Calculated properties

As measured, SiO2 (P42/mnm) has an optical gap of 8.75 eV (single crystal, 290 K, optical absorption threshold). As measured, SiO2 (amorphous, fused silica) has a band gap of 9.0 eV (298 K).
Q: What does HSE06 give for monoclinic silicon dioxide (space group C2/c)?
A: The calculated smallest direct gap is 7.61 eV and the calculated band gap in the presence of spin-orbit coupling is 7.61 eV.

Q: What does optB88-vdW give for monoclinic Nb$_{4}$Pd$_{3}$Pt$_{9}$ (space group Cm) (remark: doubtful: it includes the strain energy of another functional's geometry)?
A: The E$_{form}$ is -0.63 eV per atom.

Task: estimate the r²SCAN result for Be3Ir on amorphous ZrO2 (remark: a learned potential made the glass; this method failed a lab check: effective work function on HfO₂).
Answer: EWF 3.751 eV

Q: What does r²SCAN give for orthorhombic Sc$_{3}$ZrN$_{4}$ (space group Cmmm)?
A: The energy below which phonons contribute half of the electrical resistivity at 77 K is 25 meV.

Task: estimate the r²SCAN result for Pd8Cu2Au3 (space group P2/m).
Answer: per-atom electron population of the occupied Pd(4d) states 9.4, normalized first moment of the occupied Pd 4d projected density of states about E$_{F}$ -2.16 eV, per-atom electron population of the occupied Cu(3d) states 9.7, normalized first moment of the occupied Cu 3d projected density of states about E$_{F}$ -2.13 eV, per-atom electron population of the occupied Au(5d) states 9.7 and normalized first moment of the occupied Au 5d projected density of states about E$_{F}$ -3.95 eV

Task: estimate the r2SCAN+rVV10 result for monoclinic La$_{4}$GaAsSe$_{2}$ (space group P2/m).
Answer: volume-normalized absorption cross section of a small nanosphere in water (400–700 nm) 17 μm²/μm³ and volume-normalized absorption cross section of a small nanosphere in water (700–1350 nm) 11 μm²/μm³

Q: What does r²SCAN give for MnCrVSe4 (space group Cm) (at 300 K)?
A: The phonon frequency below which 50% of the heat is carried is 55 cm⁻¹ and the phonon frequency below which 90% of the heat is carried is 119 cm⁻¹.

Q: What does r2SCAN+rVV10 with HSE06 band edges give for the cubic InAs(111)A/hexagonal CdSe(0001)B interface?
A: The valence-band edge of InAs above that of CdSe is 1.14 eV and the conduction-band edge of InAs above that of CdSe is -0.03 eV.

Task: estimate the HSE06 result for a triclinic IrP$_{3}$O$_{9}$(01$\bar{1}$) slab (space group P$\bar{1}$) (O-terminated, with P beneath, from the bulk band edges).
Answer: valence band maximum below the vacuum level 8.79 eV

Q: What does r²SCAN give for Ti3Nb2Ge3 (space group P63/mcm)?
A: The DOS(E$_{F}$) is 0.65 per eV per atom.

Q: What does r²SCAN give for tetragonal ScPdCuAu (space group I$\bar{4}$m2)?
A: The per-atom electron population of the occupied Sc(3d) states is 1.9, the normalized first moment of the occupied Sc 3d projected density of states about E$_{F}$ is -2.78 eV, the per-atom electron population of the occupied Pd(4d) states is 9.3, the normalized first moment of the occupied Pd 4d projected density of states about E$_{F}$ is -3.35 eV, the per-atom electron population of the occupied Cu(3d) states is 9.7 and the normalized first moment of the occupied Cu 3d projected density of states about E$_{F}$ is -2.97 eV.

Task: estimate the LDA result for trigonal Cd$_{3}$Hg$_{3}$S$_{4}$Se$_{2}$ (space group P3m1).
Answer: calculated electronic gap between occupied and empty levels 0.000 eV

Q: What does rVV10 give for SnGeO2 (space group P4/nmm) (+1% uniaxial strain along [100])?
A: The minimum optical phonon frequency ω$_{min}$ at the Γ point (imaginary modes negative) is -77.51 cm⁻¹.

Task: estimate the LDA result for trigonal InGa$_{3}$N$_{3}$Sb (space group P3m1).
Answer: E$_{form}$ -0.36 eV per atom

Task: estimate the HSE06 result for tetragonal chromium niobate (space group I4$_{1}$md).
Answer: electronic part of the relative permittivity (ε$_{el}$) 5.39, real part of the refractive index 2.32, n$_{max}$ − n$_{min}$ 0.101, electronic zero-frequency reflectivity R(0) 0.158 and electronic polarisability 9.28 Å³ per formula unit

Q: What does HSE06+D3 give for a two-dimensional crystal of NbS$_{2}$H (2L, parallel orientation, S eclipsing S)?
A: The unit-cell edge length a is 3.297 Å, the thickness between the outermost atoms is 10.12 Å and the center-to-center interlayer distance is 6.877 Å.